Simulation summary

## Sr6TaO8 (space group Fm-3m), -2% isotropic strain within the (001) plane
revTPSS results
D(E) averaged from about 0.4 eV below to about 0.4 eV above E_F: 0.308 states/eV per atom

## ScSn (space group Cmcm)
r2SCAN results
square root of the Fermi-surface average of v_F²: 4.60 10⁵ m/s
ω_p,a: 2.52 eV
b-axis plasma frequency: 2.93 eV
plasma energy along the c direction: 5.09 eV

## Y4Ga3Sn (space group Imm2), 119Sn Mössbauer effect
r2SCAN results
Sn IS vs. CaSnO3 or SnO2: 1.77 mm/s
QS(Sn): 0.88 mm/s
Sn quadrupolar asymmetry parameter η_Q: 0.24

## Bi2InTe4 (space group R-3m)
r2SCAN+rVV10 results
unscreened free-carrier plasma energy ħω_p: 2.54 eV
lowest unscreened intraband plasma energy over electric-field directions: 2.29 eV
onset of interband transitions: 0.66 eV
solar absorptivity of the opaque material: 44 %
visible light transmission (VLT) through a 10 nm film: 14 %
mean interband ε″ (800–2500 nm): 14

## AmClF (space group P4/nmm)
r2SCAN results
ΔH_f: -3.23 eV atom⁻¹

## Sr2GaBi4 (space group I4/mmm)
r2SCAN+rVV10 results
absorptive part of the interband relative permittivity at 3 eV: 4.0
absorptive part of the interband relative permittivity at 5 eV: 5.4

## amorphous Sb16Te69Se15
r2SCAN+rVV10 results
remark: a learned potential made the glass
density: 5.67 g/cm³

## BaAg2AlF8 (space group P-1)
r2SCAN results
zz component of the Ag electric-field-gradient tensor in its principal axis system: 8.13 ×10²¹ V/m²
Ag quadrupolar asymmetry parameter η_Q: 0.86
zz component of the Ba electric-field-gradient tensor in its principal axis system: -12.9 ×10²¹ V/m²
Ba quadrupolar asymmetry parameter η_Q: 0.72
magnitude of the Ba quadrupole coupling constant: 73.5 MHz
highest NQR transition frequency for Ba: 39.8 MHz

## Zn3Bi (space group R-3m)
r2SCAN+rVV10 results
theoretical E_gap: 0.00 eV

## Y2W3O12 (yttrium tungstate) (space group P21/c)
r2SCAN results
bulk elastic modulus: 69 GPa

## B3N2P (space group Imm2), +2.4% biaxial strain in the (100) plane
MACE-MPA-0 (machine-learned potential) results
remark: doubtful: it relaxed to a cell whose proportions differ from the given one's by over 8%
volume per atom: 8.3 Å3/atom

## K4Pa3SnO12 (space group Im-3m)
r2SCAN results
spin contribution to the total magnetic moment with SOC: 0.00 μB per formula unit

## Mg2Fe2Ge2N (space group C2/m), +1% isotropic strain within the (010) plane
r2SCAN results
theoretical E_gap: 0.00 eV

## Si(111) on top of BaTiSi3O9(0001)
r2SCAN+rVV10 results
shortest nearest-neighbour distance across the interface: 1.65 Å

## LaHf2Zn9 (space group R-3m)
r2SCAN results
electronic density of states at the Fermi level N(E_F): 0.48 per eV per atom

## PtP2O6 (space group Pmna), N replacing O, 4g position, fractional coordinates 0.25, 0.35, 0.25, growth environment where the defect forms most readily
r2SCAN with HSE06 band edges results
remark: further charges may be stable
defect formation energy at mid-gap: 2.23 eV

## NaScAs2O7 (space group C2)
mBEEF results
theoretical smallest valence-to-conduction band gap at the same k-point: 4.495 eV

## HfPt2S2Se4 (space group P3m1), at 1 GPa
HSE12s results
theoretical E_gap: 0.49 eV

## Mg2ScCu9 (space group C2/m), neutral vacant Cu site (site 3 of 3), vs. pure elements, 36 atoms/cell
LDA results
remark: doubtful: it includes the strain energy of another functional's geometry
defect formation energy: 1.26 eV

## Ag2Cr2SbS6 (space group C2/m)
r2SCAN results
magnetization M: 0.00 μB/atom

## LaMgPd (space group Pmma)
r2SCAN results
real part of the dielectric function at 633 nm: -7.5
ε_2 at 633 nm: 16

## AlCrRhO6 (space group P42nm)
GW (G₀W₀@HSE06) results
separation of the spin-resolved valence band edges E_v↑ and E_v↓: 0.70 eV
absolute energy difference between the majority- and minority-spin CBMs: 2.20 eV
quasiparticle weight at the valence band maximum: 0.68
quasiparticle residue at the bottom of the conduction band: 0.70

## Sr3As2O (space group Pbam)
r2SCAN+rVV10 shifted to the HSE06 gap results
n_a(589 nm): 3.08
refractive index along the b axis at 589 nm: 3.06
refractive index n_c at 589 nm: 2.76

## La3Ni2O7 (La327) (space group Cmcm)
r2SCAN results
ΔH_f: -2.78 eV atom⁻¹

## BaMgZn2Al2 (space group P-3m1)
r2SCAN results
N_5d(E_F) of Ba in states/(eV·Ba atom): 0.95
N_3d(E_F) of Zn in states/(eV·Zn atom): 0.012
N_3p(E_F) of Al in states/(eV·Al atom): 0.54

## Sm2SnS5 (space group Pbam)
HSE06 results
remark: 4f levels left out
theoretical E_gap: 0.75 eV

## NbVAu2 (space group P4/mmm), -0.75% isotropic strain within the (110) plane
optPBE-vdW results
minimum optical phonon frequency ω_min at the Γ point (imaginary modes negative): 73.65 cm-1

## tetragonal zirconium dihydride
r2SCAN results
volume per atom: 9.2 Å3/atom
observed: volume = 9.13 Å³/atom (diffraction)

## KCdPuBr6 (space group P-31c)
r2SCAN+U results
Cd–Br nearest-neighbor distance: 2.79 Å
Pu–Br nearest-neighbor distance: 2.89 Å
K–Br nearest-neighbor distance: 3.30 Å

## Y2Hf2O5Se2 (space group I4/mmm), small electron polaron
r2SCAN results
remark: no self-trapped carrier was found
E_ST: 0.00 eV

## Nb5Ir7 (space group Pmm2), -2.4% uniaxial strain along [010]
PBEsol results
theoretical E_gap: 0.00 eV

## LiTiF5 (space group C2/c)
r2SCAN shifted to the HSE06 gap results
refractive index n_c at 589 nm: 1.48
refractive index along the b axis at 589 nm: 1.57
refractive index n at 589 nm for polarisation normal to (100): 1.58